Computed values

CrWF7 (P2_1); r2SCAN+U+rVV10 (remark: the magnetic order is undecided); maximum local magnetic moment 2.43 μB; μ_0M 0.15 T; min(E_non-FM) − E_FM -2 meV per magnetic atom
Co8ScO4(PO4)3F4 (P1); r2SCAN+U; maximum local magnetic moment 2.87 μB; μ_0M 0.00 T; min(E_non-FM) − E_FM -20 meV per magnetic atom
Fe5TiO9 (Cc); r²SCAN; maximum local magnetic moment 3.77 μB; μ_0M 0.00 T; min(E_non-FM) − E_FM -235 meV per magnetic atom
LiTaMnH6 (F-43m); r²SCAN; maximum local magnetic moment 0.37 μB; μ_0M 0.20 T; modulus of the electron spin polarization P(E_F) 98 %; min(E_non-FM) − E_FM 17 meV per magnetic atom
CoZn (P4/mmm); r²SCAN (remark: the magnetic order is undecided); maximum local magnetic moment 1.49 μB; μ_0M 0.67 T; modulus of the electron spin polarization P(E_F) 1 %
VCrAl4 (C2); r²SCAN; maximum local magnetic moment 2.93 μB; μ_0M 0.00 T; modulus of the electron spin polarization P(E_F) 0.00 %; min(E_non-FM) − E_FM -145 meV per magnetic atom
L21 Rh2MnAl; r²SCAN; maximum local magnetic moment 3.88 μB; μ_0M 0.00 T; modulus of the electron spin polarization P(E_F) 0.00 %; min(E_non-FM) − E_FM -20 meV per magnetic atom
MgMnTe2 (P-4m2); r2SCAN+U; maximum local magnetic moment 4.53 μB; μ_0M 0.00 T; min(E_non-FM) − E_FM -23 meV per magnetic atom
Ni2Pd4Pt3 (Cmmm); r²SCAN; maximum local magnetic moment 1.12 μB; μ_0M 0.41 T; modulus of the electron spin polarization P(E_F) 46 %; min(E_non-FM) − E_FM 7 meV per magnetic atom
Zr6Co16Si7 (Fm-3m); r²SCAN; maximum local magnetic moment 1.22 μB; μ_0M 0.00 T; modulus of the electron spin polarization P(E_F) 0.00 %; min(E_non-FM) − E_FM -30 meV per magnetic atom
Co5Rh6Si (P4/mmm); r²SCAN; maximum local magnetic moment 2.32 μB; μ_0M 1.19 T; modulus of the electron spin polarization P(E_F) 68 %; min(E_non-FM) − E_FM 85 meV per magnetic atom
MoHg8As7P8 (P1); r2SCAN+rVV10; maximum local magnetic moment 1.69 μB; μ_0M 0.00 T; min(E_non-FM) − E_FM -13 meV per magnetic atom
BiRuO5 (P-1); r2SCAN+rVV10; maximum local magnetic moment 0.28 μB; μ_0M 0.00 T; min(E_non-FM) − E_FM -14 meV per magnetic atom
Fe5Ni4 (I4/mmm); r²SCAN; maximum local magnetic moment 3.00 μB; μ_0M 1.95 T; modulus of the electron spin polarization P(E_F) 32 %; min(E_non-FM) − E_FM 103 meV per magnetic atom
RbPd4S2 (Cmmm); r²SCAN (remark: the magnetic order is undecided); maximum local magnetic moment 0.05 μB; μ_0M 0.02 T; modulus of the electron spin polarization P(E_F) 8 %; min(E_non-FM) − E_FM 0.0 meV per magnetic atom
alpha-CuV2O6 (P-1); r2SCAN+U+rVV10; maximum local magnetic moment 0.71 μB; μ_0M 0.00 T; min(E_non-FM) − E_FM -6 meV per magnetic atom [lab value: ordered moment = 0.7 μB (triclinic, for Cu, 0 K, powder neutron diffraction with NMR extrapolation)]